Calculated properties

With a calculation of Ce³⁺'s light (PBEsol ΔSCF and a learned potential's force constants), we obtain for orthorhombic BaSrLaAlO5 (space group Ima2) a linewidth of each of the two Ce(III) emission sub-bands at room temperature of 236 meV.